Task: estimate the r²SCAN+rVV10 result for Y3Sb2S (space group Immm).
Answer: energy above the convex hull 41 meV atom⁻¹, cohesive energy (E_coh) 5.28 eV/atom, electronic density of states at the Fermi level N(EF) 0.29 per eV per atom, bare linear specific-heat coefficient γb 4.08 mJ/(mol K²), D_calc 5.62 g/cc and DFT+SOC formation energy -1.666 eV/atom

Task: estimate the PBEsol result for Mg2NiAg (space group Fm-3m).
Answer: lowest optical phonon frequency at Γ (imaginary shown as negative) 103.8 1/cm, average linear CTE at 300 K 18.46 10⁻⁶/K, Grüneisen γ(300 K) 1.861, heat capacity Cp at 300 K 97.16 J/(mol K) and entropy at 298.15 K 136.20 J/(mol K)

Task: estimate the r2SCAN result for ScMg2CBi (space group P4/mmm).
Answer: energy above the convex hull 2 meV atom⁻¹, cohesive energy (E_coh) 3.88 eV/atom, electronic density of states at the Fermi level N(EF) 0.09 per eV per atom, bare linear specific-heat coefficient γb 1.10 mJ/(mol K²), D_calc 5.71 g/cc and DFT+SOC formation energy -0.393 eV/atom

Task: estimate the r²SCAN+rVV10 result for SrLa4Sb5 (space group Immm).
Answer: energy above the convex hull 52 meV atom⁻¹, cohesive energy (E_coh) 4.68 eV/atom, electronic density of states at the Fermi level N(EF) 0.50 per eV per atom, bare linear specific-heat coefficient γb 11.8 mJ/(mol K²), D_calc 5.89 g/cc and DFT+SOC formation energy -1.407 eV/atom

Task: estimate the r²SCAN+rVV10 result for AgCSO3F3 (space group R-3).
Answer: constant-volume heat capacity at 50 K 56.7 J/(mol K), constant-volume heat capacity at 100 K 86.4 J/(mol K), constant-volume heat capacity at 200 K 124.2 J/(mol K), constant-volume heat capacity at 298 K 149.4 J/(mol K), constant-volume heat capacity at 600 K 191.7 J/(mol K) and constant-volume heat capacity at 1000 K 210.6 J/(mol K)

Q: What does PBEsol+DMFT give for a (10-10) film of Ti2Sn (about 8 Å thick, with Si for the outermost Sn)?
A: The Sommerfeld coefficient γ is 10.554 mJ/(mol K²).

Task: estimate the PBEsol+DMFT result for Mg3RhPt2In3 (space group P-62m).
Answer: Sommerfeld coefficient γ 11.376 mJ/(mol K²)

Task: estimate the r2SCAN result for Y5Ge3 (space group P6_3/mcm).
Answer: constant-pressure heat capacity at 300 K 197.6 J/(mol K), heat capacity per unit mass at 300 K 0.298 J/g·K and electronic part of the specific heat 3.2 J/(mol K)

Q: What does r2SCAN give for NbFeRhPt (space group Pmmm)?
A: The energy above the convex hull is 27 meV atom⁻¹, the cohesive energy (E_coh) is 6.04 eV/atom, the electronic density of states at the Fermi level N(EF) is 0.34 per eV per atom, the bare linear specific-heat coefficient γb is 3.20 mJ/(mol K²), the D_calc is 12.78 g/cc and the DFT+SOC formation energy is -0.480 eV/atom.

Q: What does r2SCAN give for GdBiO3 (space group R-3)?
A: The vibrational entropy at 50 K is 16.0 J/(mol K), the vibrational entropy at 100 K is 45.0 J/(mol K), the vibrational entropy at 200 K is 97.0 J/(mol K), the vibrational entropy at 298 K is 137.0 J/(mol K), the vibrational entropy at 600 K is 217.0 J/(mol K) and the vibrational entropy at 1000 K is 279.0 J/(mol K).

Task: estimate the PBEsol+DMFT result for Ti2Mo2C3 (space group C2/m).
Answer: Sommerfeld coefficient γ 6.524 mJ/(mol K²)

Task: estimate the r2SCAN result for Pt2Al3:Ag,Pb (2 Ag_Pt per 8 Pt sites, 1 Pb_Al per 12 Al sites) (remark: it fails the test of stability).
Answer: ΔV/V on formation from the elements 2.07 %, formation enthalpy -0.7172 eV/atom and ΔE vs. competing phases 0.1331 eV/atom

Q: What does PBEsol+DMFT give for ZrHf2Ru (space group P4mm)?
A: The Sommerfeld coefficient γ is 10.132 mJ/(mol K²).

Task: estimate the r2SCAN result for TaIr2 (space group I4_1/amd).
Answer: energy above the convex hull 0.0 meV atom⁻¹, cohesive energy (E_coh) 8.12 eV/atom, electronic density of states at the Fermi level N(EF) 0.38 per eV per atom, bare linear specific-heat coefficient γb 2.73 mJ/(mol K²), D_calc 20.57 g/cc and DFT+SOC formation energy -0.726 eV/atom

Task: estimate the r2SCAN result for HfZr12In3 (space group P4/mmm).
Answer: energy above the convex hull 24 meV atom⁻¹, cohesive energy (E_coh) 5.32 eV/atom, electronic density of states at the Fermi level N(EF) 0.93 per eV per atom, bare linear specific-heat coefficient γb 35.2 mJ/(mol K²), D_calc 7.43 g/cc and DFT+SOC formation energy -0.208 eV/atom

Task: estimate the PBEsol+DMFT result for YRu (space group Pm-3m) (-2.25% [111] uniaxial strain).
Answer: Sommerfeld coefficient γ 3.392 mJ/(mol K²)

Task: estimate the PET-MAD, harmonic, on a structure that the potential relaxed and DFT didn't result for ScAlTiO5 (space group Pnma).
Answer: upper-to-lower edge frequency ratio of the lowest phonon band gap (machine-learning potential, 1 if no gap) 1.04, zero-point vibrational energy (ZPVE) from a machine-learning interatomic potential 76.8 meV atom⁻¹ and harmonic lattice entropy at 298 K from ML force field phonons 119.2 J/(mol K)

Task: estimate the PBEsol+DMFT result for a (001)-oriented surface of Pd4Te (space group P-42_1c) (14.4 Å thick film).
Answer: Sommerfeld coefficient γ 6.515 mJ/(mol K²)

Task: estimate the PBEsol+DMFT result for a 2D sheet of CoPtSe4 (space group P2/m) (layer count 2).
Answer: Sommerfeld coefficient γ 9.810 mJ/(mol K²)

Task: estimate the r2SCAN result for Mo4MnSi3 (space group I4/mcm).
Answer: energy above the convex hull 0.0 meV atom⁻¹, cohesive energy (E_coh) 5.38 eV/atom, electronic density of states at the Fermi level N(EF) 0.42 per eV per atom, bare linear specific-heat coefficient γb 7.92 mJ/(mol K²) and D_calc 7.86 g/cc

Q: What does r2SCAN give for Ti2Co2Ag (space group P4/mbm)?
A: The energy above the convex hull is 194 meV atom⁻¹, the cohesive energy (E_coh) is 4.47 eV/atom, the electronic density of states at the Fermi level N(EF) is 0.55 per eV per atom, the bare linear specific-heat coefficient γb is 6.45 mJ/(mol K²) and the D_calc is 7.70 g/cc.

Q: What does r²SCAN, harmonic give for Ga2AlAsSe3 (space group P1) (element: Se)?
A: The edge wavenumber ratio ν_high/ν_low for the first gap in the r2SCAN lattice vibration spectrum (1 in the absence of a gap) is 1.1, the vibrational zero-point energy at the r²SCAN level is 33.3 meV atom⁻¹, the r²SCAN-calculated S_vib at 298 K is 234.5 J/(mol K), the centroid of the Se-projected phonon DOS calculated with r2SCAN is 149 1/cm and the average force constant of the Se atoms from the r2SCAN meta-GGA is 126 N/m.

Task: estimate the r2SCAN result for Fe3Pt5 (space group C2/c).
Answer: energy above the convex hull 42 meV atom⁻¹, cohesive energy (E_coh) 5.58 eV/atom, electronic density of states at the Fermi level N(EF) 0.50 per eV per atom, bare linear specific-heat coefficient γb 9.52 mJ/(mol K²), D_calc 16.5 g/cc and DFT+SOC formation energy -0.259 eV/atom

Task: estimate the r²SCAN+rVV10 result for amorphous yttrium zirconium hafnium oxide (Zr/(Y+Zr+Hf) = 0.38, Hf/(Y+Zr+Hf) = 0.21) (remark: a learned potential made the glass).
Answer: phonon entropy Sph (T = 300 K) 2.44 k_B per atom and zero-point energy per atom 64.2 meV atom⁻¹

Q: What does r²SCAN, harmonic give for TaMo2 (space group I4/mmm)?
A: The edge wavenumber ratio ν_high/ν_low for the first gap in the r2SCAN lattice vibration spectrum (1 in the absence of a gap) is 1, the vibrational zero-point energy at the r²SCAN level is 35.1 meV atom⁻¹ and the r²SCAN-calculated S_vib at 298 K is 88.2 J/(mol K).

Q: What does r2SCAN give for AuSn3 (space group I-42m)?
A: The energy above the convex hull is 121 meV atom⁻¹, the cohesive energy (E_coh) is 3.25 eV/atom, the electronic density of states at the Fermi level N(EF) is 0.41 per eV per atom, the bare linear specific-heat coefficient γb is 3.84 mJ/(mol K²), the D_calc is 9.22 g/cc and the DFT+SOC formation energy is 0.044 eV/atom.

Q: What does PBEsol+DMFT give for LaNiO2 (space group P4/mmm) (-0.8% biaxial strain in the (001) plane)?
A: The Sommerfeld coefficient γ is 20.980 mJ/(mol K²).

Task: estimate the r²SCAN+rVV10 result for La3Au3Bi4 (space group I-43d).
Answer: vibrational entropy at 50 K 97 J/(mol K), vibrational entropy at 100 K 228 J/(mol K), vibrational entropy at 200 K 388 J/(mol K), vibrational entropy at 298 K 485 J/(mol K), vibrational entropy at 600 K 658 J/(mol K) and vibrational entropy at 1000 K 785 J/(mol K)

Task: estimate the r²SCAN, harmonic result for Mg16Cd7SnTe8Se16 (space group Pm).
Answer: edge wavenumber ratio ν_high/ν_low for the first gap in the r2SCAN lattice vibration spectrum (1 in the absence of a gap) 1.3, vibrational zero-point energy at the r²SCAN level 29.0 meV atom⁻¹ and r²SCAN-calculated S_vib at 298 K 1824 J/(mol K)

Task: estimate the PBEsol+DMFT result for Cu3Au-type TiIr3.
Answer: Sommerfeld coefficient γ 6.760 mJ/(mol K²)

Q: What does r2SCAN give for Ba4OF6 (space group P6_3mc)?
A: The vibrational entropy at 50 K is 56 J/(mol K), the vibrational entropy at 100 K is 146 J/(mol K), the vibrational entropy at 200 K is 290 J/(mol K), the vibrational entropy at 298 K is 388 J/(mol K), the vibrational entropy at 600 K is 573 J/(mol K) and the vibrational entropy at 1000 K is 712 J/(mol K).

Q: What does LDA give for CsCl-type CsI?
A: The average linear CTE at 300 K is 38.29 10⁻⁶/K, the Grüneisen γ(300 K) is 2.033, the heat capacity Cp at 300 K is 53.04 J/(mol K) and the entropy at 298.15 K is 117.20 J/(mol K).
Measurements on CsI (Pm-3m) find a linear thermal expansion coefficient of 50 10⁻⁶/K (298 to 323 K), a Grüneisen parameter of 1.94, a heat capacity of 52 J/(mol K) (300 K) and a standard entropy of 123.1 J/(mol K) (298.15 K, evaluated compilation).